DFT results

- monoclinic KLiMn(CO3)(PO4) [P21]: hybrid DFT (HSE06) theoretical band gap 3.57 eV
- kesterite-type Ag2ZnGeS4, missing S atom, in the growth that favours it most: r2SCAN with HSE06 band edges formation energy with Fermi level at valence band top (charge +2) 0.37 eV, formation energy with Fermi level at valence band top (charge +1) 0.94 eV, formation energy with Fermi level at valence band top (charge 0) 1.59 eV
- orthorhombic Sc4GeS2 [Cmcm]: r2SCAN+rVV10 magnetic moment 0.00 μB/atom
- As2SeS2 [P21/c], F on S's site, site 4e at 0.37 0.63 0.38, in the growth that favours it most: r2SCAN+rVV10 with HSE06 band edges (remark: further charges may be stable) formation energy with Fermi level at valence band top (charge +1) -0.09 eV, formation energy with Fermi level at valence band top (charge 0) 1.11 eV, formation energy with Fermi level at valence band top (charge -1) 2.29 eV
- LaHfPt2Ge2 [P-3m1]: DFT-PBEsol lowest optical phonon at the zone centre (negative if imaginary) -36.63 cm⁻¹
- KLaS2 [R-3m], La on K's site, in the growth that favours it most: r2SCAN+rVV10 with HSE06 band edges (remark: further charges may be stable) formation energy with Fermi level at valence band top (charge +2) -5.08 eV, formation energy with Fermi level at valence band top (charge +1) -2.01 eV, formation energy with Fermi level at valence band top (charge 0) 1.33 eV
- rhombohedral Mn2Ni3 [R-3m], -2.4% biaxial strain in the (10-10) plane: SOGGA11 spin polarisation near the Fermi level -21.73 %
- rock-salt potassium hydride, Sr incorporated on the K sublattice, in equilibrium with the phases into which the crystal would decompose: r2SCAN with HSE06 band edges formation energy with Fermi level at valence band top (charge +1) -2.71 eV, formation energy with Fermi level at valence band top (charge 0) 1.57 eV
- orthorhombic Cd4Te3Se [Pmm2], Li incorporated on the Cd sublattice: r2SCAN+rVV10, against HSE06's band edges defect's acceptor level, above the valence-band top 0.11 eV, defect's deepest level, from the nearer band edge 0.11 eV
- hexagonal CaNi2Al9 [P6/mmm]: DFT (r2SCAN) permittivity at 633 nm (ε1) 2.5, permittivity at 633 nm (ε2) 42
- hexagonal uranium diboride [P6/mmm]: DFT (r2SCAN) shear modulus 214 GPa, Young's modulus 476 GPa, Poisson ratio 0.11, density 12.9 g/cm³, hydrostatic bulk modulus 204 GPa, universal anisotropy index 0.12 [observed: shear modulus 130 GPa, Young's modulus 316.3 GPa (polycrystal, resonant ultrasound), density 12.8 g/cm³ (hexagonal), bulk modulus 216 GPa]
- hexagonal LaRh3Cu2 [P6/mmm]: DFT (r2SCAN) colour CIELAB (L*) 84, colour CIELAB (a*) 0.00, colour CIELAB (b*) 6, colour CIELAB (C*) 6
- DyMnGa [P-62m]: DFT (r2SCAN) bulk modulus 75 GPa
- PtGe2 [Pnnm]: Eliashberg theory (on r2SCAN's linear response, with PBEsol's spin-orbit correction) Sommerfeld coefficient γ in r2SCAN, with any correction for spin-orbit coupling 3.17 mJ/(mol K²), superconducting temperature by anisotropic Eliashberg theory in r2SCAN, with any correction for spin-orbit coupling 0.4 K, electron-phonon coupling λ 0.43, superconducting temperature by isotropic Eliashberg theory 0.4 K, London penetration depth without defects in r2SCAN, with any correction for spin-orbit coupling 60 nm, coherence length without defects in r2SCAN, with any correction for spin-orbit coupling 1597 nm
- V2CoMg [F-43m]: PET-OMat-S (machine-learned potential) shear modulus (Hill average) 43.23 GPa, Young's modulus (Hill average) 116.5 GPa, elastic constant C11 194.7 GPa, elastic constant C12 93.06 GPa, elastic constant C44 38.79 GPa, Poisson's ratio (Hill average) 0.347
- trigonal Ti8C3P2N3 [P-3m1]: hybrid DFT (HSE06) elastic constant C33 480.6 GPa, elastic constant C44 205.1 GPa, Poisson's ratio (Hill average) 0.217
- triclinic K2VSe3 [P-1]: r2SCAN+rVV10 shifted to the HSE06 gap refractive index at long wavelengths 2.21, electronic permittivity 4.90, refractive index at 589 nm 2.48, birefringence at long wavelengths 0.310, birefringence at 589 nm 0.549, onset of direct absorption at 1 per μm 2.19 eV
- orthorhombic Zr2AlGe3 [Amm2]: DFT (r2SCAN) interband ε2 (3 eV) 22, interband ε2 (5 eV) 14
- trigonal Gd2PdPt3Sn2 [P3m1]: DFT (r2SCAN) formation energy -1.00 eV/atom
- rhombohedral BTe [R-3m]: r2SCAN+rVV10 theoretical band gap 1.55 eV
- orthorhombic CH3CsN2O [P212121], p-type conduction: HSE06+SOC (remark: The holes are so heavy that they may hop rather than move in bands, which the calculation assumes) highest power factor over relaxation time (300 K) 5.2 ×10¹⁰ W/(m K² s), highest power factor over relaxation time (600 K) 5.7 ×10¹⁰ W/(m K² s), highest power factor over relaxation time (900 K) 4.7 ×10¹⁰ W/(m K² s)
- BeCdO2 [I-42d], N substituting for O, 12.5% N: r2SCAN+D3(BJ) net spin moment of the cell 1 μB, largest spin moment on one atom 0.536 μB
- cubic Mn3Ni9Ga4 [Pm-3m]: DFT (r2SCAN) site moments (Mn) 3.67 μB
- tetragonal MgHg4O5 [I-4]: PBEsol+D3(BJ) (remark: doubtful: it includes the strain energy of another functional's geometry) formation energy -0.69 eV/atom